Ba2CuScO4 (space group P4/mmm) | HSE | calculated direct band gap: 3.53 eV
KNi2Te3 (space group R-3m) | HSE | calculated direct band gap: 0.42 eV
rock salt AgF | HSE | calculated direct band gap: 3.05 eV | calculated fundamental gap including spin–orbit effects: 1.31 eV; vs lab value: smallest direct gap 4.63 eV (single crystal, direct transition at zone centre), band gap 2.8 eV (rocksalt, indirect)
SrBe2F6 (space group I4/mcm) | HSE | calculated direct band gap: 9.78 eV | mass density: 3.26 g/cm^3 | formation energy ΔE_cp relative to the most competing phases: 67 meV/atom
LaF3 (space group P63/mmc) | r²SCAN+rVV10 | calculated direct band gap: 6.92 eV; vs lab value: LaF3 (P-3c1): band gap 9.7 eV
NaSc(SO4)2 (space group C2/m) | HSE | calculated direct band gap: 6.17 eV
Cs4Ag2Te3 (space group Cmcm) | HSE | calculated direct band gap: 2.23 eV
UO3 (space group Cmmm) | HSE | calculated direct band gap: 3.48 eV; vs lab value: UO3 (P21): band gap 2.17 eV (experimental value quoted from Idriss)
K2AgAsCl6 (space group Fm-3m) | HSE | calculated direct band gap: 3.22 eV
SrAl2O(BO3)2 (space group R32) | HSE | calculated direct band gap: 6.42 eV
KSr3BiO6 (space group C2/c) | r²SCAN | calculated direct band gap: 2.41 eV
BiSbS2F2 (space group P21) | HSE | calculated direct band gap: 2.25 eV
Mn2OTe (space group P4/mmm) | r²SCAN | calculated direct band gap: 0.61 eV
Ag2Te (space group C2/c), no spin | HSE | calculated direct band gap: 1.39 eV | mass density: 5.89 g/cm^3; vs lab value: Ag2Te (hessite, P21/c): density 8.4 g/cm³ (calculated from X-ray cell)
Na3FeO2 (space group Imm2) | r²SCAN | calculated direct band gap: 1.37 eV
bulk Janus 2H-MoSeS | HSE | calculated direct band gap: 2.00 eV
CdCl2·2H2O (space group C2/m) | HSE | calculated direct band gap: 5.26 eV
MgHfF6 (space group P312) | PBE0 | calculated direct band gap: 10.80 eV | mass density: 4.86 g/cm^3 | formation energy ΔE_cp relative to the most competing phases: 40 meV/atom
ordered Cs0.6Na0.4Cl (space group P-4m2) | r²SCAN+rVV10 | calculated direct band gap: 5.39 eV
InTe (space group R3m) | HSE | calculated direct band gap: 1.02 eV; vs lab value: InTe (I4/mcm): band gap 0.22 eV (polycrystal, optical absorption)
KNbSeBr4 (space group C2) | HSE | calculated direct band gap: 2.52 eV
LiAl2TaN4 (space group I-4) | HSE | calculated direct band gap: 4.33 eV
Rb2AuRhBr6 (space group Fm-3m) | HSEsol | calculated direct band gap: 1.02 eV | calculated fundamental gap including spin–orbit effects: 0.32 eV | mass density: 5.55 g/cm^3 | formation energy ΔE_cp relative to the most competing phases: 102 meV/atom
Li3NbO4 (space group Fmm2) | HSE | calculated direct band gap: 3.16 eV